Simulation summary

r²SCAN run on La₃YO₆ in R-3, substitutional hafnium impurity at the yttrium site (Hf_Y) (site 1 of 2), 1 in 4 finished: unit cell dimension a = 10.12 Å, cell length c = 11.75 Å, ⟨dNN⟩ (dopant site, 6-fold coordination) = 2.105 Å, volume change per atom = -0.839 %
r2SCAN with spin–orbit coupling run on Ba₂SrCaTe₄ in P2/m, electron transport finished: highest power factor normalised by the relaxation time at 300 K = 10 ×10¹⁰ W/(m K² s), highest power factor normalised by the relaxation time at 600 K = 28 ×10¹⁰ W/(m K² s), highest power factor normalised by the relaxation time at 900 K = 52 ×10¹⁰ W/(m K² s)
r2SCAN+U run on YWO4 in Cmmm, (010) surface, ending in O over YWO2 finished: E_surf = 0.92 J/m2
r2SCAN+rVV10 run on Li2ZrN2 in P-3m1, neutral N vacancy, N-rich finished: energy of formation = 4.57 eV
r2SCAN+U run on SrW₂O₆ in C2/m finished: K/G = 2.47, speed of longitudinal sound waves = 4.61 km s⁻¹, S-wave velocity VS = 2.37 km s⁻¹, average sound velocity = 2.65 km s⁻¹, characteristic Debye temperature Θ = 324 K, minimum lattice thermal conductivity κ_min = 0.88 W/(m K)
r2SCAN+rVV10 run on BaCuBr₃ in P2₁/c finished: E_hull = 23 meV atom⁻¹, cohesion energy = 3.81 eV/atom, crystal density = 4.97 g cm⁻³
r2SCAN+rVV10 run on MgSiAs₂(001) deposited on ZnSnAs₂(100) (remark: not checked against measurements) finished: band offset VBM(film) − VBM(substrate) = -0.43 eV, band offset CBM(film) − CBM(substrate) = 0.74 eV
GGA-PBEsol run on CdO in R3m, -2% uniaxial strain along [0001] finished: softest optical mode frequency at q = 0 (negative if unstable) = 44.93 cm⁻¹
r2SCAN shifted to the HSE06 gap run on Mg₃Ti₂VN₆ in P-1 finished: calculated absorption onset energy minus bandgap = 0.07 eV, energy at which direct absorption first reaches 10 per micrometre = 1.46 eV, absorption coefficient at 589 nm from direct transitions = 8.4 per μm, ideal solar cell efficiency η (thickness L = 0.5 μm, direct absorption) = 30.7 %
HSE run on ilmenite nickel titanium oxide in R-3, at 8 GPa finished: largest on-site spin moment = 1.706 μB; vs measured: NiTiO3 (R-3) at ambient pressure: ordered moment 2.25 μB (powder, for Ni, neutron diffraction)
r²SCAN run on LaAs₃O₉ in Cmcm finished: hole effective mass along the a axis = 1.3 m_e, effective hole mass parallel to b = 1.4 m_e, c-axis hole effective mass = 13 m_e
r2SCAN, against HSE06's band edges run on Sm₂MgPdO₆ in P2₁/c, substitutional lutetium impurity at the palladium site (Lu_Pd) (remark: 4f levels left out) finished: EA − EV = 0.85 eV, min(ET − EV, EC − ET) for the deepest defect level = 0.85 eV
r²SCAN run on half-Heusler ThPtSn finished: crystal density = 11.55 g cm⁻³, decomposition energy ΔEd (compound minus competing phases) = -110 meV atom⁻¹, cohesion energy = 6.14 eV/atom
r²SCAN run on Pd₆Zn in R-3m finished: volume per atom = 14.8 Å³/atom
r2SCAN+rVV10 with HSE06 band edges run on AgCuZnSnTe₄ in I-4, hydrogen at an interstitial site (Hᵢ), in the growth that favours it most finished: defect formation energy at mid-gap = 1.64 eV
r2SCAN+rVV10 run on MnPdP in P4/nmm finished: DOS near EF (about ±0.2 eV) = 0.302 states/eV per atom, spin polarization near the Fermi level = 80.43 %, largest on-site spin moment = 4.036 μB